{"formula": "Ca3YbN2I2", "sg": "P3m1, trigonal", "xc": "HSE06", "calculated lowest direct bandgap [eV]": 1.80, "calculated band gap with SOC [eV]": 1.20, "calculated minimum vertical band gap in the presence of SOC [eV]": 1.24}
{"formula": "Ag2UO2(PO4)2", "sg": "C2/m, monoclinic", "xc": "HSE06", "calculated E_g [eV]": 2.18}
{"formula": "SrHgS2", "sg": "R-3m", "xc": "r2SCAN+rVV10", "magnetization M [μ_B/atom]": 0.00}
{"formula": "CuCrO4 (copper(II) chromate)", "sg": "Imma, orthorhombic", "xc": "r2SCAN+rVV10", "magnetization M [μ_B/atom]": 0.00}
{"formula": "Ba-Sr-Mg compound BaSr14Mg", "sg": "Amm2, orthorhombic", "xc": "r²SCAN", "η_Q(Ba)": 0.90, "η_Q(Mg)": 0.95}
{"formula": "NaBeAs (sodium beryllium arsenide)", "sg": "P63/mmc, hexagonal", "case": "temperature: 300 K", "xc": "r²SCAN", "cubic-to-harmonic force ratio in percent at classical thermal displacements": 17, "percentage share of four-phonon interactions in the scattering of heat-conducting phonons": 32, "Wigner coherence term as a percentage of total κ_L": 1}
{"formula": "wurtzite lithium bromide", "lab value": "LiBr (Fm-3m): zone-centre LO phonon = 324 cm⁻¹", "xc": "r²SCAN", "largest ω_LO among the polar modes [cm-1]": 381}
{"formula": "Ta2C(01-11) deposited on Au(111), lattice match 3", "xc": "r2SCAN+rVV10", "interfacial work of separation [J/m^2]": 2.86, "smallest cross-interface atomic separation [Å]": 2.51, "contact potential V_c [eV]": -0.667}
{"formula": "Ru-Pt-Ni compound Ru3Pt2Ni", "sg": "C2/m, monoclinic", "xc": "r2SCAN+rVV10", "volume [Å³/atom]": 13.5}
{"formula": "C2H2Cl4", "sg": "P212121, orthorhombic", "lab value": "volume = 18.68 Å³/atom (215 K, diffraction)", "xc": "r2SCAN+rVV10", "volume [Å³/atom]": 17.4}
{"formula": "Na2Mn2CrO6 (sodium manganese chromium oxide)", "sg": "C2, monoclinic", "xc": "r2SCAN+U", "volume [Å³/atom]": 11.1}
{"formula": "C2H10F10N2Np2", "sg": "C2/c, monoclinic", "xc": "r2SCAN+rVV10", "average electron effective mass [m0]": 29.00}